formula  symmetry  system  theory  result  lab value
orthorhombic Fe$_2$Li$_4$O$_9$Zr$_2$  Cmmm  -  a learned potential, harmonic, on a structure that the potential relaxed and DFT didn't  ratio of the lowest phonon gap's upper edge to its lower (1 if there is no gap) by a learned potential 1; zero-point energy by a learned potential 69.4 meV per atom; vibrational entropy at 298 K by a learned potential 282 J/(mol K)  -
ZrV2H4  Fd-3m  element: H  a learned potential, harmonic, on a structure that the potential relaxed and DFT didn't  ratio of the lowest phonon gap's upper edge to its lower (1 if there is no gap) by a learned potential 3.27; zero-point energy by a learned potential 156.9 meV per atom; vibrational entropy at 298 K by a learned potential 93.1 J/(mol K); mean frequency of H's vibrations by a learned potential 1327 cm⁻¹; root-mean-square displacement of H along one axis at 298 K by a learned potential 0.131 Å  -
rhombohedral sodium magnesium fluoride (NaMgF3)  R3c  -  a learned potential, harmonic, on a structure that the potential relaxed and DFT didn't  ratio of the lowest phonon gap's upper edge to its lower (1 if there is no gap) by a learned potential 1; zero-point energy by a learned potential 53.0 meV per atom; vibrational entropy at 298 K by a learned potential 112.5 J/(mol K)  -
Ca2CdS3  P-3m1  -  PET-MAD, harmonic (on a structure that the potential relaxed and DFT didn't)  ratio of the lowest phonon gap's upper edge to its lower (1 if there is no gap) by a learned potential 1; zero-point energy by a learned potential 33.9 meV per atom; vibrational entropy at 298 K by a learned potential 187.8 J/(mol K); harmonic heat capacity at 298 K by a learned potential 139.2 J/(mol K)  -
trigonal Cu$_2$SSe  P3m1  -  PET-MAD, harmonic (on a structure that the potential relaxed and DFT didn't)  ratio of the lowest phonon gap's upper edge to its lower (1 if there is no gap) by a learned potential 1.09; zero-point energy by a learned potential 33.6 meV per atom; vibrational entropy at 298 K by a learned potential 133.2 J/(mol K); harmonic heat capacity at 298 K by a learned potential 92.4 J/(mol K)  -
hexagonal Be$_5$Pd$_2$Y  P$\bar{6}$m2  -  a learned potential, harmonic, on a structure that the potential relaxed and DFT didn't  ratio of the lowest phonon gap's upper edge to its lower (1 if there is no gap) by a learned potential 1.15; zero-point energy by a learned potential 61.0 meV per atom; vibrational entropy at 298 K by a learned potential 170.4 J/(mol K)  -
cubic Be$_2$RuZn  Fm$\bar{3}$m  -  a learned potential, harmonic, on a structure that the potential relaxed and DFT didn't  ratio of the lowest phonon gap's upper edge to its lower (1 if there is no gap) by a learned potential 1.83; zero-point energy by a learned potential 53.6 meV per atom; vibrational entropy at 298 K by a learned potential 92.4 J/(mol K)  -
orthorhombic AcCdInO$_4$  Pnma  -  PET-MAD, harmonic, on a structure that the potential relaxed and DFT didn't  ratio of the lowest phonon gap's upper edge to its lower (1 if there is no gap) by a learned potential 1.04; zero-point energy by a learned potential 46.9 meV per atom; vibrational entropy at 298 K by a learned potential 189.0 J/(mol K)  -
monoclinic Fe$_2$Mn$_4$O$_7$Zn  C2/m  element: Fe  PET-OMat, harmonic, on a structure that the potential relaxed and DFT didn't  ratio of the lowest phonon gap's upper edge to its lower (1 if there is no gap) by a learned potential 1; zero-point energy by a learned potential 48.2 meV per atom; vibrational entropy at 298 K by a learned potential 335 J/(mol K); mean frequency of Fe's vibrations by a learned potential 191 cm⁻¹; mean force constant of Fe by a learned potential 135 N/m  -
rhombohedral Ba$_8$Cs$_2$Te$_9$  R$\bar{3}$m  -  PET-MAD, harmonic (on a structure that the potential relaxed and DFT didn't)  ratio of the lowest phonon gap's upper edge to its lower (1 if there is no gap) by a learned potential 1; zero-point energy by a learned potential 14.1 meV per atom; vibrational entropy at 298 K by a learned potential 980 J/(mol K); harmonic heat capacity at 298 K by a learned potential 467 J/(mol K)  -
LiBO2  Pna21  -  a learned potential, harmonic, on a structure that the potential relaxed and DFT didn't  ratio of the lowest phonon gap's upper edge to its lower (1 if there is no gap) by a learned potential 1; zero-point energy by a learned potential 117.2 meV per atom; vibrational entropy at 298 K by a learned potential 32.8 J/(mol K)  LiBO2 (P21/c): standard entropy 51.5 J/(mol K) (298.15 K)
BaCaAu2  Pmmn  -  PET-OMAD, harmonic, on a structure that the potential relaxed and DFT didn't  ratio of the lowest phonon gap's upper edge to its lower (1 if there is no gap) by a learned potential 1.1; zero-point energy by a learned potential 15.5 meV per atom; vibrational entropy at 298 K by a learned potential 203.2 J/(mol K)  -
tetragonal rubidium indium diselenide (RbInSe2)  I4/mcm  -  a learned potential, harmonic, on a structure that the potential relaxed and DFT didn't  ratio of the lowest phonon gap's upper edge to its lower (1 if there is no gap) by a learned potential 1.23; zero-point energy by a learned potential 22.1 meV per atom; vibrational entropy at 298 K by a learned potential 171.6 J/(mol K)  -
rhombohedral chromia (Cr2O3)  R$\bar{3}$  -  PET-OMat, harmonic (on a structure that the potential relaxed and DFT didn't)  ratio of the lowest phonon gap's upper edge to its lower (1 if there is no gap) by a learned potential 1.01; zero-point energy by a learned potential 73.0 meV per atom; vibrational entropy at 298 K by a learned potential 75.5 J/(mol K); harmonic heat capacity at 298 K by a learned potential 92.0 J/(mol K)  Cr2O3 (R-3c): heat capacity 118.7 J/(mol K) (298.15 K, evaluated compilation); Cr2O3 (escolaite, R-3c): standard entropy 81.1 J/(mol K) (298.15 K)
tetragonal CrFO$_4$S  I$\bar{4}$  -  a learned potential, harmonic, on a structure that the potential relaxed and DFT didn't  ratio of the lowest phonon gap's upper edge to its lower (1 if there is no gap) by a learned potential 1.07; zero-point energy by a learned potential 95.4 meV per atom; vibrational entropy at 298 K by a learned potential 99.4 J/(mol K)  -
tetragonal magnesium silver antimonide (MgAgSb)  P4/mmm  -  PET-MAD, harmonic (on a structure that the potential relaxed and DFT didn't)  ratio of the lowest phonon gap's upper edge to its lower (1 if there is no gap) by a learned potential 1.03; zero-point energy by a learned potential 20.5 meV per atom; vibrational entropy at 298 K by a learned potential 133.5 J/(mol K); harmonic heat capacity at 298 K by a learned potential 72.6 J/(mol K)  -
monoclinic sodium tetrafluoroaluminate (NaAlF4)  P2$_1$/m  -  a learned potential, harmonic, on a structure that the potential relaxed and DFT didn't  ratio of the lowest phonon gap's upper edge to its lower (1 if there is no gap) by a learned potential 1.05; zero-point energy by a learned potential 61.4 meV per atom; vibrational entropy at 298 K by a learned potential 126.6 J/(mol K)  -
monoclinic K$_2$S$_5$Zr$_2$  C2/m  -  PET-MAD, harmonic (on a structure that the potential relaxed and DFT didn't)  ratio of the lowest phonon gap's upper edge to its lower (1 if there is no gap) by a learned potential 1; zero-point energy by a learned potential 35.0 meV per atom; vibrational entropy at 298 K by a learned potential 283.5 J/(mol K); harmonic heat capacity at 298 K by a learned potential 207.0 J/(mol K)  -
rhombohedral CoF$_3$Na  R3  -  a learned potential, harmonic, on a structure that the potential relaxed and DFT didn't  ratio of the lowest phonon gap's upper edge to its lower (1 if there is no gap) by a learned potential 1; zero-point energy by a learned potential 44.6 meV per atom; vibrational entropy at 298 K by a learned potential 137.5 J/(mol K)  -
ReOs2Sn3As4  I4/mmm, No. 139  element: Sn  a learned potential, harmonic, on a structure that the potential relaxed and DFT didn't  ratio of the lowest phonon gap's upper edge to its lower (1 if there is no gap) by a learned potential 1; zero-point energy by a learned potential 31.6 meV per atom; vibrational entropy at 298 K by a learned potential 322 J/(mol K); mean frequency of Sn's vibrations by a learned potential 148 cm⁻¹; root-mean-square displacement of Sn along one axis at 298 K by a learned potential 0.065 Å  -
tetragonal Hf$_2$N$_3$Rb  I4/mmm  -  PET-MAD, harmonic, on a structure that the potential relaxed and DFT didn't  ratio of the lowest phonon gap's upper edge to its lower (1 if there is no gap) by a learned potential 1.05; zero-point energy by a learned potential 57.4 meV per atom; vibrational entropy at 298 K by a learned potential 142.8 J/(mol K)  -
orthorhombic dicalcium silicate (Ca2SiO4)  Pna2$_1$  -  a learned potential, harmonic, on a structure that the potential relaxed and DFT didn't  ratio of the lowest phonon gap's upper edge to its lower (1 if there is no gap) by a learned potential 1.08; zero-point energy by a learned potential 77.3 meV per atom; vibrational entropy at 298 K by a learned potential 125.3 J/(mol K)  Ca2SiO4 (β, P21/c): standard entropy 30.5 cal/(mol K) (298 K)
tetragonal AuH$_2$Zr$_3$  P4$_2$/mmc  element: H  PET-MAD, harmonic (on a structure that the potential relaxed and DFT didn't)  ratio of the lowest phonon gap's upper edge to its lower (1 if there is no gap) by a learned potential 3.21; zero-point energy by a learned potential 85.7 meV per atom; vibrational entropy at 298 K by a learned potential 176.4 J/(mol K); harmonic heat capacity at 298 K by a learned potential 103.2 J/(mol K); mean frequency of H's vibrations by a learned potential 1153 cm⁻¹; root-mean-square displacement of H along one axis at 298 K by a learned potential 0.154 Å  -
monoclinic FLuO$_3$Zr  P2$_1$  -  PET-MAD, harmonic, on a structure that the potential relaxed and DFT didn't  ratio of the lowest phonon gap's upper edge to its lower (1 if there is no gap) by a learned potential 1; zero-point energy by a learned potential 61.3 meV per atom; vibrational entropy at 298 K by a learned potential 122.4 J/(mol K)  -